DFT results

compound; symmetry; case; method; remark; top optical phonon [cm-1]; experimental value
Pd₄Cu₅ intermetallic; #139; -; EAM (force field); without LO-TO splitting; 210; -
Ni₂ZnTeO₆; #58; -; r²SCAN+U; "has imaginary modes; without LO-TO splitting"; 843; -
lithium hydrogen selenide; #9; +1.6% [001] uniaxial strain, lateral dimensions fixed; hybrid DFT (HSE06); without LO-TO splitting; 2388; -
NbCdBr4; C2/m; -; rVV10; "doubtful: it relaxed to a cell whose proportions differ from the given one's by over 8%; without LO-TO splitting"; 237; -
tetragonal copper(I) sulfide; -; -; DFT (PBEsol); without LO-TO splitting; 341; -
AlIn₅As₂Sb₄; #156; (0001)-plane biaxial strain: -1%; DFT (PBEsol); without LO-TO splitting; 335; -
sulfur; #154; -0.75% [0001] uniaxial strain; rVV10; "doubtful: it relaxed to a cell whose proportions differ from the given one's by over 8%; without LO-TO splitting"; 473; unstrained S (Fddd): highest zone-centre phonon = 477 cm⁻¹ (the highest of the modes with A_g symmetry, below 20 K, by vibrational spectroscopy)
silver phosphate; #121; -; DFT (r2SCAN); "has imaginary modes; without LO-TO splitting"; 973; -
platinum digermanide; #225; -; hybrid DFT (HSE06); without LO-TO splitting; 175; -
WO3; P-421m; -; DFT (r2SCAN); "has imaginary modes; without LO-TO splitting"; 1029; -
SrCa₂Tl₂As₄ (strontium calcium thallium arsenide); #12; -; DFT (PBEsol); without LO-TO splitting; 203; -
TaBaSbO₆; #163; -; DFT (r2SCAN); without LO-TO splitting; 735; -